{"compound": "ordered LaCuGe0.5Sn0.5", "space_group": "P-6m2", "method": "PET-OMat-S (machine-learned potential)", "lowest optical phonon frequency at Γ (imaginary shown as negative) [1/cm]": -30.28}
{"compound": "MgSi2O5", "space_group": "Cmcm", "method": "MACE-MPA-0 (machine-learned potential)", "lowest optical phonon frequency at Γ (imaginary shown as negative) [1/cm]": 136.9}
{"compound": "LaZrZn6", "space_group": "P-6m2", "method": "DFT (PBEsol)", "lowest optical phonon frequency at Γ (imaginary shown as negative) [1/cm]": 30.21}
{"compound": "CaYC4", "space_group": "Cmmm", "method": "PET-OMat-S (machine-learned potential)", "lowest optical phonon frequency at Γ (imaginary shown as negative) [1/cm]": 91.01}
{"compound": "SrZnGa2", "space_group": "Cmcm", "method": "MACE-MPA-0 (machine-learned potential)", "lowest optical phonon frequency at Γ (imaginary shown as negative) [1/cm]": 60.51}
{"compound": "ordered W0.5Mo0.5S2", "space_group": "P-6m2", "system": "-2% uniaxial strain along [11-20]", "method": "PET-OMAD-S+D3(BJ) (machine-learned potential)", "lowest optical phonon frequency at Γ (imaginary shown as negative) [1/cm]": 35.19}
{"compound": "2H-molybdenum(IV) telluride", "system": "+2% uniaxial strain along [11-20]", "method": "r²SCAN+rVV10", "lowest optical phonon frequency at Γ (imaginary shown as negative) [1/cm]": 23.04, "average κ_L at 300 K [W/m·K]": 18.38, "κ_L perpendicular to c at 300 K [W/m·K]": 26.44, "lattice thermal conductivity (κ_xx + κ_yy + κ_zz)/3 at 300 K with one isotope per element [W/m·K]": 19.68, "experiment": "unstrained MoTe2 (P63/mmc): thermal conductivity = 19 W/(m K) (single crystal, in the basal plane, 300 K, beam-offset TDTR)"}
{"compound": "Cd5Cu", "space_group": "P4/mmm", "method": "r2SCAN meta-GGA", "lowest optical phonon frequency at Γ (imaginary shown as negative) [1/cm]": 24.39}
{"compound": "Sc4AlSiNO8", "space_group": "P2_1/c", "method": "HSE06 hybrid DFT", "lowest optical phonon frequency at Γ (imaginary shown as negative) [1/cm]": 86.28}
{"compound": "Ca2Mn2Ge2C", "space_group": "C2/m", "method": "r2SCAN meta-GGA", "remark": "doubtful: the run may have ended in a false, metastable or unconverged electronic or spin state", "lowest optical phonon frequency at Γ (imaginary shown as negative) [1/cm]": 109.6}
{"compound": "Sc2Co2Al", "space_group": "Immm", "method": "r2SCAN meta-GGA", "lowest optical phonon frequency at Γ (imaginary shown as negative) [1/cm]": 138.8}
{"compound": "Zr2Pd2LiAg", "space_group": "Amm2", "method": "HSE06 hybrid DFT", "lowest optical phonon frequency at Γ (imaginary shown as negative) [1/cm]": 21.67}
{"compound": "Ti2GaN", "space_group": "R-3m", "method": "DFT-LDA", "lowest optical phonon frequency at Γ (imaginary shown as negative) [1/cm]": 135.9}
{"compound": "Co3Cu", "space_group": "P6_3/mmc", "method": "PET-OMat-S (machine-learned potential)", "lowest optical phonon frequency at Γ (imaginary shown as negative) [1/cm]": 118.7}
{"compound": "chromium tetraboride", "space_group": "Immm", "system": "+0.8% uniaxial strain along [100]", "method": "MACE-MPA-0 (machine-learned potential)", "lowest optical phonon frequency at Γ (imaginary shown as negative) [1/cm]": 366.6}
{"compound": "Sr3VPO8", "space_group": "R3m", "method": "DFT (PBEsol)", "lowest optical phonon frequency at Γ (imaginary shown as negative) [1/cm]": -74.07, "mean high-frequency relative permittivity": 3.577, "isotropically averaged refractive index n(λ → ∞)": 1.891, "n_e − n_o": 0.007}
{"compound": "Ni5Al3", "space_group": "Cmmm", "system": "+1% biaxial strain in the (100) plane", "method": "DFT (PBEsol)", "lowest optical phonon frequency at Γ (imaginary shown as negative) [1/cm]": 118.9}
{"compound": "BaMgCu", "space_group": "P4/nmm", "method": "r2SCAN meta-GGA", "lowest optical phonon frequency at Γ (imaginary shown as negative) [1/cm]": 44.48}
{"compound": "indium monophosphide", "space_group": "P4/nmm", "method": "DFT-LDA", "lowest optical phonon frequency at Γ (imaginary shown as negative) [1/cm]": 70.44}
{"compound": "ordered ZrTaSi0.5Ge0.5", "space_group": "Imma", "method": "PET-OMAD-S (machine-learned potential)", "lowest optical phonon frequency at Γ (imaginary shown as negative) [1/cm]": 49.42}
{"compound": "La3BiO3", "space_group": "C2/m", "method": "r2SCAN meta-GGA", "lowest optical phonon frequency at Γ (imaginary shown as negative) [1/cm]": 44.39}
{"compound": "ordered AlP0.25As0.5Sb0.25", "space_group": "P-4m2", "system": "on the lattice of Ga4PAs2Sb", "method": "GFN1-xTB (tight binding)", "lowest optical phonon frequency at Γ (imaginary shown as negative) [1/cm]": 39.20}
{"compound": "RbAuS", "space_group": "Cmcm", "method": "r2SCAN meta-GGA", "lowest optical phonon frequency at Γ (imaginary shown as negative) [1/cm]": 34.31}
{"compound": "CaTc2O8", "space_group": "P-3m1", "method": "DFT-LDA", "lowest optical phonon frequency at Γ (imaginary shown as negative) [1/cm]": 49.42}